When Ag2CdSiTe2Se2 in Fmm2, No. 42 is calculated with r2SCAN+SOC, the r2SCAN Eg w/ SOC is 0.44 eV.
We ran r2SCAN+rVV10 on C20H24Cl2N8Ru in I4, No. 79 and found that its Ru 4d orbital occupancy per atom is 6.7, its band center ε_4d − E_VBM of occupied Ru states is -1.42 eV, its C 2p orbital occupancy per atom is 2.6, its band center ε_2p − E_VBM of occupied C states is -6.23 eV, its N 2p orbital occupancy per atom is 3.3 and its band center ε_2p − E_VBM of occupied N states is -5.30 eV.
When L10 CoPt in P4/mmm, No. 123 (under uniaxial strain of +1.2% in the [110] direction) is calculated with HSE06 hybrid DFT, the DOS near EF (about ±0.2 eV) is 0.390 states/eV per atom, the spin polarization around the Fermi energy is -44.70 % and the highest spin magnetic moment among all atomic sites is 2.363 μB. In experiments on CoPt (P4/mmm), the ordered moment is 1.7 μB (for Co, on a powder).
We ran HSE06+SOC on MgHgS2 in R3m and found that its undoped Seebeck coefficient at 900 K is -618 uV/K.
When TaMo3 in Immm, No. 71 (strained +3% in shear between [010] and [001]) is calculated with MVS, the DOS near EF (about ±0.2 eV) is 0.436 states/eV per atom and the ⟨vF⟩ is 7.388 10⁵ m/s.
When Ag5Ge2O6 in P-31m, No. 162 is calculated with r2SCAN meta-GGA, the reflectance trough wavelength is 580 nm and the R_min at the reflectivity dip is 16 %.
When Li2SnVBr6 in R3 is calculated with r2SCAN+U+rVV10, the average electron effective mass is 2.50 m_0.
When CaLaBi6 in P4/mmm is calculated with r2SCAN+rVV10, the calcium 3d density of states at the Fermi energy per eV per calcium atom is 0.19, the lanthanum 5d density of states at the Fermi energy per eV per lanthanum atom is 0.43, the lanthanum 4f density of states at the Fermi energy per eV per lanthanum atom is 0.19, the bismuth 6s density of states at the Fermi energy per eV per bismuth atom is 0.031 and the bismuth 6p density of states at the Fermi energy per eV per bismuth atom is 0.45.
We ran r2SCAN+SOC on Ba3ThSe7 in Imm2, No. 44 (remark: The undoped crystal's own electrons and holes change the coefficient by 10 μV/K or more up to 10¹⁹ per cm³ at 900 K, and the second set's often at heavier doping and lower temperature too. Those values hang on the gap, and on giving electrons and holes the same relaxation time. r2SCAN usually makes a gap too narrow. HSE06 gives these bands a gap of 1.72 eV) and found that its undoped Seebeck coefficient at 600 K is -812 uV/K and its undoped Seebeck coefficient at 900 K is -615 uV/K.
When SrMg6In4 in P-6m2, No. 187 is calculated with r2SCAN meta-GGA, the R(450 nm) is 75 %, the R(550 nm) is 69 %, the R(633 nm) is 70 % and the R(650 nm) is 69 %.
When CsCuCdO2 in P2/c is calculated with r2SCAN meta-GGA, the cell volume per atom is 19.8 A^3/atom.
When CH8BeF4LiNO in P21/c, No. 14 is calculated with r2SCAN+rVV10, the F phonon band center is 294 cm⁻¹.
We ran PET-OMAD-S (machine-learned potential) on InCu2Sb in P4/mmm, No. 123 and found that its formation enthalpy is 0.22 eV per atom.
When CsBrCl2 in R-3m, No. 166 is calculated with MS2, the average electron effective mass is 1.12 m_0.
When ZrGaAl in P-6m2, No. 187 is calculated with r2SCAN meta-GGA, the g(EF) is 0.21 per eV per atom.
We ran r2SCAN meta-GGA on TlHfSe2Cl in P21/m, No. 11 and found that its formation enthalpy is -1.42 eV per atom.